SrLa2(CuO3)2 (alloy, I4/mmm, 22 atoms per cell) | experimental | unit cell volume 297 Å³
MgH2SO5 (C2/c, Z = 4, diffraction) | experimental | unit cell volume 356 Å³
ZnTe (zincblende, F-43m, Z = 4) | experimental | unit cell volume 228 Å³
Ca3GeN (Pm-3m, 5 atoms per cell, diffraction) | experimental | unit cell volume 108 Å³
Ba2BO3Br (P-3m1, 14 atoms per cell) | experimental | unit cell volume 290 Å³
Mg3Pr (probably Fe3Al type (D0_3), Fm-3m, Z = 4, originally reported as B32 structure) | experimental | unit cell volume 410 Å³
Ni2MnGa (non-modulated tetragonal martensite, I4/mmm, Z = 2) | experimental | unit cell volume 98 Å³
LiCa4(BN2)3 (cubic, Im-3m, Z = 2) | experimental | unit cell volume 359 Å³
RbUF5 (P21/c, 56 atoms per cell, 295 K, diffraction) | experimental | unit cell volume 920 Å³
Co2MnGa (L21 full Heusler, Fm-3m, Z = 4, 300 K, powder XRD) | experimental | unit cell volume 192 Å³
CoV2O4 (spinel, Fd-3m, Z = 8) | experimental | unit cell volume 594 Å³
Na4LiCa3Be4B10O24F (R-3, hexagonal axes, Z = 6, 293 K, diffraction) | experimental | unit cell volume 2840 Å³
AgC2O4NH2ICl (Pca21, 48 atoms per cell, 295 K, diffraction) | experimental | unit cell volume 755 Å³
Cr23C6 (face-centred cubic, Fm-3m, Z = 4) | experimental | unit cell volume 1210 Å³
MnHg(SCN)4 (I-4, 28 atoms per cell, X-ray diffraction) | experimental | unit cell volume 544 Å³
C9H9NO3 (P-1, Z = 2, 90 K, diffraction) | experimental | unit cell volume 426 Å³
NdSe (Fm-3m, Z = 4, diffraction) | experimental | unit cell volume 194 Å³
C5H6O3N3Cl (P21/c, 72 atoms per cell, 299 K, diffraction) | experimental | unit cell volume 781 Å³
Cs3Bi2 (C2/c, Z = 4, 293 K, diffraction) | experimental | unit cell volume 1020 Å³
Sm4I6O (P63mc, Z = 2, 293 K, diffraction) | experimental | unit cell volume 760 Å³
YCo2 (Fd-3m, 24 atoms per cell) | experimental | unit cell volume 376 Å³
Sr3CuIrO6 (C2/c, 44 atoms per cell, diffraction) | experimental | unit cell volume 605 Å³
CsGa2P5O16 (Pc, 48 atoms per cell, diffraction) | experimental | unit cell volume 652 Å³
KMgH3 (Pm-3m, 5 atoms per cell, 293 K, X-ray powder diffraction) | experimental | unit cell volume 65 Å³